Simulation summary

Calculations on LuNiGe₂ (Cmcm) with DFT-r2SCAN yield an atomic volume of 16.9 Å3/atom. Experiment gives LuNiGe2 (Immm) a volume of 16.95 Å³/atom (293 K, diffraction).
Calculations on TaAl2 (P6/mmm) with DFT-PBE yield an atomic volume of 16.3 Å3/atom.
Calculations on YCoIrB₂ (I4̄m2) with DFT-r2SCAN yield an atomic volume of 13.0 Å3/atom.
Calculations on KYS₂ (R3̄m) (+1.5% biaxial strain in the (0001) plane) with SevenNet-l3i5+D3(BJ) (machine-learned potential) yield an atomic volume of 25.7 Å3/atom. Experiment gives unstrained KYS2 (R-3m) a volume of 25.54 Å³/atom (293 K, diffraction).
Calculations on PbZr(PO₄)₂ (I4̄m2) with DFT-r2SCAN yield an atomic volume of 12.3 Å3/atom.
Calculations on MgSb₂Te₄ (R3̄m) with rev-vdW-DF2 yield an atomic volume of 31.2 Å3/atom.
With PET-OMat-S (machine-learned potential), we obtain for CaC₂-I (-3% uniaxial strain along [110]) an atomic volume of 15.8 Å3/atom. Experiment gives unstrained CaC2 (P-1) a volume of 16.32 Å³/atom (diffraction).
With DFT-PBEsol, we obtain for rock-salt ZrC (Fm-3m) an atomic volume of 12.7 Å3/atom. In the lab, it shows a volume of 12.98 Å³/atom (298 K, diffraction).
Calculations on PbIF (P4/nmm) with DFT-HSE06 yield an atomic volume of 29.1 Å3/atom. Experimentally, it has a volume of 26.33 Å³/atom (293 K, diffraction).
With DFT-PBEsol, we obtain for rocksalt NaBr (Fm3̄m) (at 1 GPa) an atomic volume of 24.8 Å3/atom. When NaBr (Fm-3m) at ambient pressure is measured, the volume is 26.65 Å³/atom (305 K, diffraction).
Calculations on Ni₂MnSe₄ (C2/m) with r²SCAN+rVV10 yield an atomic volume of 17.9 Å3/atom.
Calculations on L10 MnPd (P4/mmm) with DFT-r2SCAN yield an atomic volume of 14.7 Å3/atom. As measured, it has a volume of 14.84 Å³/atom (diffraction).
Calculations on ThMnCuGe₂ (P4/nmm) with DFT-r2SCAN yield an atomic volume of 18.3 Å3/atom.
Calculations on Sb₂O₃ (R3m) with DFT-r2SCAN yield an atomic volume of 22.5 Å3/atom. Experimentally, Sb2O3 (Fd-3m) has a volume of 17.17 Å³/atom (diffraction).
Calculations on PbIBr (Pnma) with r²SCAN+rVV10 yield an atomic volume of 32.7 Å3/atom.
With DFT-r2SCAN, we obtain for Li₃Ni₂OsO₆ (C2/m) an atomic volume of 9.1 Å3/atom.
Calculations on Pd3Cu3Sn2 (P-6m2) with DFT-PBE yield an atomic volume of 16.1 Å3/atom.
Calculations on C₃N (P6/mmm) with DFT-r2SCAN yield an atomic volume of 9.0 Å3/atom.
Calculations on LaMnPdSi2 (I-4m2) with DFT-r2SCAN yield an atomic volume of 18.4 Å3/atom.
Calculations on Zn₇Al (R3̄m) with DFT-r2SCAN yield an atomic volume of 14.6 Å3/atom.
Calculations on tetragonal SrC₂ (+2% uniaxial strain along [110]) with DFT-PBE yield an atomic volume of 19.6 Å3/atom. In the lab, unstrained SrC2 (I4/mmm) shows a volume of 19.09 Å³/atom (diffraction).
Calculations on LiMgSn₄ (Pmmm) with DFT-r2SCAN yield an atomic volume of 24.2 Å3/atom.
With r²SCAN+rVV10, we obtain for CuI7 (Cm) an atomic volume of 37.9 Å3/atom.
With r²SCAN+rVV10, we obtain for Cr₃TiO₆ (P1) an atomic volume of 9.8 Å3/atom.
With DFT-r2SCAN, we obtain for K₂AgAlCl₆ (Fm3̄m) an atomic volume of 25.2 Å3/atom.
Calculations on KNi₂CoO₆ (Cmcm) with r²SCAN+U yield an atomic volume of 12.8 Å3/atom.
With DFT-r2SCAN, we obtain for RbSnTeCl (Pmn21) an atomic volume of 35.4 Å3/atom.
Calculations on Zr₄Tc₃Pt (Im3̄m) with DFT-r2SCAN yield an atomic volume of 17.8 Å3/atom.
Calculations on weberite-type Na₂Te₂O₇ with DFT-r2SCAN yield an atomic volume of 12.4 Å3/atom.
With DFT-HSE06, we obtain for MgZnSb (P3̄m1) an atomic volume of 26.7 Å3/atom.
With DFT-r2SCAN, we obtain for UNiC₂ (Amm2) an atomic volume of 12.4 Å3/atom.
Calculations on LiPd2Sb (Fm-3m) with DFT-r2SCAN yield an atomic volume of 15.8 Å3/atom.